DFT results

Within r2SCAN meta-GGA, ScFeRh14 (P4/mmm) is found to have a volume of 13.9 Å³ per atom. Within r2SCAN meta-GGA, Y3ZnN (Pnma) is found to have a volume of 21.3 Å³ per atom. Within SevenNet-l3i5 (machine-learned potential), Sr2CuWO6 (C2/m, #12) is found to have a volume of 13.2 Å³ per atom. In experiments on Sr2CuWO6 (I4/m), the volume is 12.40 Å³/atom (diffraction). Ag4Br2ClF2 (C2/m) was studied in r2SCAN meta-GGA, where its volume equals 21.0 Å³ per atom. Within r2SCAN meta-GGA, NdCoSi2 (Cmcm, #63) is found to have a volume of 17.1 Å³ per atom. Ba6GeS2Cl3 (C2/m, #12) was studied in r2SCAN+rVV10, where its volume equals 33.8 Å³ per atom. Mg2Cd3S4Se (Imm2) was studied in BLYP, where its volume equals 27.0 Å³ per atom. BaSi2O2N2 (Pbcn, #60) was studied in r2SCAN+rVV10, where its volume equals 13.1 Å³ per atom. In experiments on it, the volume is 13.27 Å³/atom (diffraction). HfN2 (Pa-3, #205) was studied in r2SCAN meta-GGA, where its volume equals 11.1 Å³ per atom. Within r2SCAN meta-GGA, CaGe (Cmcm, #63) is found to have a volume of 24.6 Å³ per atom. Within DFT (PBEsol), Fe3CoMn2 (C2/m, #12) (remark: doubtful) is found to have a volume of 10.3 Å³ per atom. Within rVV10, rock-salt TaC (Fm-3m, #225) ((001) plane strained biaxially by -1.6%) is found to have a volume of 11.1 Å³ per atom. Experiment gives unstrained TaC (Fm-3m) a volume of 11.04 Å³/atom (diffraction). Within DFT (PBEsol), Pd4Ag5 (C2/m, #12) ((001) plane strained biaxially by +1.5%) is found to have a volume of 15.8 Å³ per atom. Within DFT (PBEsol), NbCr3Al2C2 (P3m1, #156) ((0001) plane strained biaxially by -3%) is found to have a volume of 11.2 Å³ per atom. Er4AlS2 (Cmcm, #63) was studied in r2SCAN meta-GGA, where its volume equals 23.4 Å³ per atom. Within GAM, Pb5SeTe4 (C2/m) is found to have a volume of 37.4 Å³ per atom. SrSi2 (P6_3/mmc, #194) was studied in r2SCAN meta-GGA, where its volume equals 23.2 Å³ per atom. In the lab, SrSi2 (P4332) shows a volume of 23.26 Å³/atom (diffraction). MgCdSe2 (P-4m2, #115) ((001) plane strained biaxially by -2.4%) was studied in DFT (PBEsol), where its volume equals 26.8 Å³ per atom. K2MgWO2(PO4)2 (P41212) was studied in r2SCAN meta-GGA, where its volume equals 14.2 Å³ per atom. Measurements on K2MgWO2(PO4)2 (P1) find a volume of 14.05 Å³/atom (293 K, diffraction). Al10As3P5Sb2 (Pm, #6) was studied in PET-OMat-S (machine-learned potential), where its volume equals 18.5 Å³ per atom. Within r2SCAN meta-GGA, Cs2HgPb (Cmcm, #63) is found to have a volume of 48.0 Å³ per atom. GaTiTaO6 (P4_2nm, #102) was studied in HSE06 hybrid DFT, where its volume equals 10.6 Å³ per atom. Ag2Nb2S5 (Pnma, #62) was studied in r2SCAN+rVV10, where its volume equals 20.1 Å³ per atom. Within r2SCAN+U+rVV10, CsMnPuCl6 (P312, #149) is found to have a volume of 34.3 Å³ per atom.